Calculations on La2CoF8 [C2/m] with r2SCAN+U yield a magnetic moment per atom of 0.27 Bohr magnetons per atom.

With r2SCAN, we obtain for intermetallic Nb2Ru [P-3m1, trigonal] a shear modulus G of 94.6 GPa, a Young's modulus (Y) of 249 GPa, a Poisson's ratio σ of 0.32, a ρ_calc of 9.71 g cm⁻³, a B of 228 GPa and a Ranganathan–Ostoja-Starzewski anisotropy index of 0.64.

With HSE06, we obtain for Cd5Se3Te2 [R3m] (-1.5% uniaxial strain along [0001]) a calculated Eg (direct) of 1.044 eV, a strain energy Es of 1.270 meV per atom and a longitudinal stress in uniaxial tension (+) or compression (−) of -0.855 GPa. Experimentally, CdSe0.6Te0.4 (hexagonal, P63mc) has a band gap of 1.55 eV (film, optical absorption).

With r2SCAN, we obtain for RhIr2Pt [R3m] a formation energy per atom of 0.00 eV atom⁻¹.

With r2SCAN+U shifted to the HSE06 gap, we obtain for Ac2MoSbO8 [P-1] a direct absorption onset at α = 1 μm⁻¹ of 2.98 eV, a calculated absorption edge offset above Eg of 0.33 eV, a direct absorption onset at α = 10 μm⁻¹ of 3.72 eV, a 589 nm absorption coefficient due to k-conserving transitions of 0.00 per μm and a theoretical maximum power conversion efficiency of a 0.5 μm thick solar cell from direct absorption of 4.4 %.

Calculations on barium neodymium manganese oxide (BaNd2MnO5) [I4/mcm, tetragonal] with r2SCAN+U (remark: 4f moments left out) yield a maximum local magnetic moment of 3.87 μ_B, a spontaneous magnetization of 0.00 T and a FM stabilisation energy against the most favourable competing order of -14 meV per magnetic atom.

With PBEsol, we obtain for intermetallic Ni3AgCuGa3 [Pmm2, orthorhombic] ((100)-plane biaxial strain: +1.5%, cell clamped out of plane) an electronic density of states near the Fermi level (within about 0.2 eV) of 0.499 states/eV per atom, a strain energy Es of 5.348 meV per atom and a mean in-plane normal stress in the tension-positive convention of 4.417 GPa.

With r2SCAN, we obtain for Na3Ga3Te2O12 [Ia-3d] a calculated lowest direct bandgap including spin-orbit interaction of 2.87 eV.

With r2SCAN, we obtain for magnesium tantalum nitride (Mg2TaN3) [C2/m, monoclinic] a formation energy per atom of -1.32 eV atom⁻¹.

With r2SCAN, we obtain for the 121Sb Mössbauer effect in Zr4C2BiSb [P-6m2, hexagonal] a Sb Mössbauer shift δ (w.r.t. InSb) of 0.39 mm/s, a signed quadrupole coupling constant (QCC) of Sb of 8.44 mm/s, an EFG tensor eigenvalue Vzz for Sb of -19.2 ×10²¹ V/m² and a Sb-site field-gradient asymmetry parameter of 0.00.

Calculations on N on Te's site in Zn2TeSe [Cm] (site 2a at 0.43 0 0.8) with HSE06 yield a (0/-1) level relative to the valence band maximum of 0.05 eV and a (0/-1) level's depth below the conduction band minimum of 2.05 eV.

Calculations on the intermetallic CaYRh2(110) surface [P4/mmm, tetragonal] (4.8 Å thin film) with PBEsol yield an electronic density of states near the Fermi level (within about 0.2 eV) of 0.591 states/eV per atom.

With r2SCAN, we obtain for Th3P4-type Ti3N4 [I-43d, cubic] a formation energy per atom of -1.48 eV atom⁻¹.

With r2SCAN, we obtain for intermetallic Pt2Mg3In [Pn-3m, cubic] a formation energy per atom of -0.67 eV atom⁻¹.

With r2SCAN with spin–orbit coupling, we obtain for hole carriers in Pb2CdO2Cl2 [C2/m, monoclinic] a (S²σ/τ)_max at T = 300 K of 5.8 ×10¹⁰ W/(m K² s), a (S²σ/τ)_max at T = 600 K of 16 ×10¹⁰ W/(m K² s) and a (S²σ/τ)_max at T = 900 K of 23 ×10¹⁰ W/(m K² s).

Calculations on scandium carbide (Sc3C2) [R-3c, rhombohedral] with HSE06 (remark: doubtful: it includes the strain energy of another functional's geometry) yield a total energy with respect to the P-3m1 structure of 63.54 meV per atom.